trimanganese silicide (Mn3Si) (Pm-3n)
functional: PBEsol+DMFT
Sommerfeld coefficient: 34.264 mJ/(mol K²)
observed: Mn3Si (Fm-3m): Sommerfeld coefficient = 68.8 mJ/(mol K²) (roughly, at low temperatures, from the heat capacity, on a polycrystal)

YRu2Cd3 (P6/mmm), at 20 GPa
functional: PBEsol+DMFT
Sommerfeld coefficient: 17.262 mJ/(mol K²)

Cd2LaRh (Cmcm)
functional: PBEsol+DMFT
Sommerfeld coefficient: 5.768 mJ/(mol K²)

LiNbPt2 (P4/mmm), -1% biaxial strain in the (001) plane
functional: PBEsol+DMFT
Sommerfeld coefficient: 6.388 mJ/(mol K²)

hexagonal nickel nitride (Ni3N)
functional: PBEsol+DMFT
Sommerfeld coefficient: 8.020 mJ/(mol K²)

WTi2O6 (C2)
functional: PBEsol+DMFT
Sommerfeld coefficient: 26.946 mJ/(mol K²)

MoSi5Ge6 (P3m1)
functional: PBEsol+DMFT
Sommerfeld coefficient: 8.50 mJ/(mol K²)

FeTi2Si2(100) (P4/mbm), 6.0 Å film
functional: PBEsol+DMFT
Sommerfeld coefficient: 19.850 mJ/(mol K²)